1. TaAu₃ (space group #123): r2SCAN meta-GGA plasma frequency 6.56 eV, root-mean-square Fermi velocity 7.47 ×10⁵ m/s, ρλ 9.09 ×10⁻¹⁶ Ω m², ωp,min 5.15 eV, Drude plasma energy (maximum over directions) 7.16 eV, product of resistivity and electron mean free path along the most favourable axis 7.73 ×10⁻¹⁶ Ω m²
2. CaSn₂S₃ (space group #164): r2SCAN meta-GGA wavenumber of the lowest-lying optical phonon at the Brillouin zone centre (negative if imaginary) 12.25 cm^-1
3. InAl5SbAs5 (space group P3m1), at 4 GPa: r2SCAN meta-GGA E_onset (α = 10 μm⁻¹) 3.026 eV, reflectivity at 589 nm 29.73 %, n at 589 nm 3.397, 589 nm extinction coefficient 0.044, n at 193 nm 1.409, 193 nm extinction coefficient 2.752
4. Sr₃MoSe₆ (space group #12): revTPSS (remark: doubtful: a missing or small moment may come from starting with too little spin, or none) N(E) within ~0.2 eV of EF 0.612 states/eV per atom
5. Te₂Se (space group #160): r2SCAN and r2SCAN+rVV10 largest linear electro-optic coefficient 10.5 pm/V, largest product of the cubed refractive index and the Pockels coefficient 1423 pm/V, highest n³r normalized by the relative permittivity in the field direction 33.9 pm/V
6. Nb₆WFe (space group #139): r2SCAN meta-GGA orbital-resolved DOS at EF for Nb 4d (eV⁻¹ per Nb atom) 0.64, orbital-resolved DOS at EF for W 5d (eV⁻¹ per W atom) 0.53, orbital-resolved DOS at EF for Fe 3d (eV⁻¹ per Fe atom) 0.55
7. Ca2HfZrN4 (space group P2/m): r2SCAN meta-GGA Bader partial charge averaged over Ca sites 1.43 e, Bader partial charge averaged over Hf sites 2.37 e, Bader partial charge averaged over Zr sites 2.32 e, Bader partial charge averaged over N sites -1.89 e
8. Ba₂Ga₇Si (space group #115): r2SCAN meta-GGA reflectance (λ = 450 nm) 62 %, reflectance (λ = 550 nm) 59 %, reflectance (λ = 633 nm) 59 %, reflectance (λ = 650 nm) 59 %
9. YFeF₆ (space group #225): r2SCAN+U Vzz at the Y nucleus -0.008 ×10²¹ V/m², electric field gradient asymmetry η at the yttrium nucleus 0.00, Vzz at the Fe nucleus 0.00 ×10²¹ V/m², Vzz at the F nucleus 8.06 ×10²¹ V/m², electric field gradient asymmetry η at the fluorine nucleus 0.00
10. Ru₂MnGe (space group #225): PBE0 Mn spin moment 3.78 μ_B; vs measured: ordered moment = 3.8 μB (for Mn, neutron diffraction)
11. HP1-silicon disulfide, -3.6% strain applied along the [001] axis: HSE06+BSE exciton binding energy (lowest direct state) 0.711 eV, refractive index n at 589 nm with electron-hole interaction 2.337
12. Ti2V2O7 (space group C2/m): r2SCAN+U maximum local magnetic moment 1.53 μ_B, μ_0M_s 0.00 T, magnetic energy difference ΔE = E_other − EFM (lowest-energy other order) -3 meV per magnetic atom
13. Mg₂MoO₅ (space group #63), 15 GPa: BEEF-vdW calculated direct band gap 2.099 eV
14. Fm-3m LaBi(100) on Fm-3m MgO(100): r2SCAN+rVV10 smallest cross-interface atomic separation 3.11 Å, interface dipole (ID) 0.868 eV
15. 3C-SiC (space group F-43m), Ge on Si's site, in the growth that favours it most: r2SCAN with HSE06 band edges defect formation energy at mid-gap 0.85 eV
16. MgHg₂CdS₄ (space group #121): Boltzmann equation in r2SCAN+rVV10 ratio of coherence conductivity κc to total lattice thermal conductivity κL at 300 K (BTE with the r2SCAN functional) 13.57 %, ratio of κL in the most conductive direction to that in the least conductive at 300 K (Boltzmann transport, r²SCAN) 1.87, r2SCAN BTE phonon thermal conductivity κph in the direction of poorest heat conduction at 300 K 0.59 W/(m·K), average relative linewidth ⟨Γ/ω⟩ at 300 K from the r2SCAN phonon Boltzmann equation 3.78 %, BTE-calculated mean phonon thermal conductivity κph at 300 K using the r²SCAN functional 0.93 W/(m·K)